Simulation summary

Hf6FeAs2 in P-62m by r2SCAN => 5d-projected local density of states at the Fermi level per eV per hafnium atom 0.63, 3d-projected local density of states at the Fermi level per eV per iron atom 0.80, 4s-projected local density of states at the Fermi level per eV per arsenic atom 0.006, 4p-projected local density of states at the Fermi level per eV per arsenic atom 0.054
Al$_{4}$PtGe in P4/mmm by r2SCAN => cell volume per atom 17.8 Å³ per atom
Mo$_{3}$C$_{2}$ in C2/m, (10$\bar{1}$) facet by LDA => γ$_{surf}$ 2.15 J/m^2
Ba3(BO3)2 in R-3c, (10-11) surface, ending in O over BaBO by r2SCAN => energy of filled surface states above the top of the valence band 0.44 eV, mean in-plane tensile surface stress -1.0 N/m
Pt$_{3}$Pd$_{12}$Co in P4/mmm by r2SCAN => Fermi-level DOS including spin-orbit effects 1.25 per eV per atom
trinickel silicide/silicon(111) contact by r²SCAN with HSE06 band edges => n-type Schottky barrier 0.601 eV, p-type Schottky barrier 0.518 eV
rhombohedral cadmium titanate by r2SCAN => energy separation ΔE to the next valence band 0.00 eV
TiAlSbO$_{6}$ in P4$_{2}$nm by r²SCAN+U => heat of formation -2.70 eV per atom
NiLa$_{6}$Te$_{5}$ in C2/m by r²SCAN+rVV10 => quadrupole asymmetry parameter for nickel 0.08
Hf$_{0.5}$Sc$_{0.5}$O$_{1.5}$N$_{0.17}$/1L molybdenum ditelluride interface by r2SCAN (remark: a learned potential made the glass; this method failed its lab check) => volumetric mass density of the gate dielectric 6.571 g/cm3, high-frequency dielectric constant of the insulator 4.363
MnCo$_{2}$Ge in Fm$\bar{3}$m by optB88-vdW => heat of formation -0.21 eV per atom; vs measured: formation enthalpy = -127 kJ/mol (at 298 K, by direct synthesis calorimetry)
C$_{10}$H$_{6}$N$_{2}$Se$_{2}$ in P$\bar{1}$ by PET-OMAD-S+D3(BJ) (machine-learned potential) => cell volume per atom 11.6 Å³ per atom
Li2TlInTe4 in I-4 by HSE06 => computed E$_{g}$^dir 1.71 eV, computed band-gap energy (incl. SOC) 1.39 eV, computed E$_{g}$^dir (with SOC) 1.41 eV
copper nitride in Pm$\bar{3}$m by r2SCAN (remark: the highest polar mode's) => frequency of the q = 0 transverse optical mode 668 1/cm
Pt3Ga in P4/mbm by r2SCAN (remark: metallic, and in good metals electrons carry most of the heat) => ratio of bulk modulus to shear modulus 3.34, longitudinal sound velocity v$_{L}$ 4.25 km s⁻¹, shear sound velocity 1.96 km s⁻¹, average sound velocity 2.21 km s⁻¹, θ$_{Debye}$ 267 K, minimal lattice thermal conductivity (k$_{min}$) 0.75 W/m-K
NaHO in Cmc21 by GW (G0W0@HSE06) => computed direct band gap 7.495 eV
VTl$_{2}$KSe$_{4}$ in I$\bar{4}$2m by r²SCAN+rVV10 => ab-plane effective electron mass 1.6 m0, electron effective mass along c 4.3 m0
RhY$_{4}$Te$_{3}$ in P2/c by r²SCAN+rVV10 => mean Bader basin volume V$_{Bader}$ of Y 16.9 Å3, mean Bader basin volume V$_{Bader}$ of Rh 35.6 Å3, mean Bader basin volume V$_{Bader}$ of Te 41.2 Å3
VNaOF$_{4}$ in P2$_{1}$/c by r2SCAN => b-axis hole mass m$_{h}$,b 5.9 m0, hole effective mass along a direction 31° from [101] 9.9 m0, hole effective mass along a direction 14° from [10$\bar{1}$] 29 m0
HfTi3O8 in P-1, O 1s core level by HSE06 => core-level binding energy referenced to the VBM 526.52 eV
InAg$_{5}$Sr$_{6}$ in Immm by r2SCAN => nearest-neighbour Sr–Ag distance 3.36 angstrom, nearest-neighbour Sr–In distance 3.42 angstrom
MoScO$_{4}$F in C2/c by G0W0@r²SCAN => computed direct–fundamental quasiparticle gap difference (G₀W₀, electron–hole interaction neglected) 0.08 eV
zirconium trisulfide in Cmcm, S-site P ($\mathrm{P_{S}}$), 8g site at (0.2, 0.91, 0.25) by r²SCAN+rVV10 with HSE06 band edges => (+3/+2) charge transition level above the VBM 0.21 eV, (+3/+2) charge transition level below the CBM 1.61 eV, (+2/+1) charge transition level above the VBM 0.28 eV, (+2/+1) charge transition level below the CBM 1.55 eV, (+1/0) charge transition level above the VBM 0.72 eV, (+1/0) charge transition level below the CBM 1.10 eV
Mg2AsN3 in Cmc21 by r2SCAN => electron effective mass along c 0.27 m0, b-axis electron effective mass 0.31 m0, electron effective mass along [100] 0.33 m0
CoFeBaO$_{6}$ in P312, at a pressure of 1.5 GPa by vdW-DF-cx => highest spin moment of any atom 2.023 μB
YCuMg3S5 in Cmcm by r2SCAN => shear modulus μ 29 GPa, Young's modulus 78 GPa
CaH$_{4}$O$_{2}$Br$_{2}$ in C2/m by B3LYP => lowest optical phonon frequency at Γ (imaginary shown as negative) 38.05 1/cm
GaRuZn in Cmcm by PBEsol => polycrystalline P-wave velocity 4.954 km s⁻¹, transverse wave speed c$_{T}$ in a polycrystalline solid 2.387 km s⁻¹, Debye temperature from elastic constants 334.1 K
Zn$_{2}$Co$_{2}$Mn in R$\bar{3}$m by r2SCAN => mean Bader basin volume V$_{Bader}$ of Mn 11.4 Å3, mean Bader basin volume V$_{Bader}$ of Co 12.7 Å3, mean Bader basin volume V$_{Bader}$ of Zn 12.2 Å3
Zn$_{2}$Ca$_{2}$SeTe$_{3}$ in Cm by PBEsol => bulk modulus K 36 GPa
ScTaO4 in Pnc2 by r2SCAN => high-frequency relative permittivity 4.73, ionic dielectric constant 19.5, refractive index (RI) 2.18, birefringence 0.077, normal-incidence reflectance below the band gap 0.137, electronic dipole polarizability 9.25 Å³ per formula unit
GaCd$_{2}$LiS$_{4}$ in I$\bar{4}$2m by r2SCAN => cell volume per atom 22.7 Å³ per atom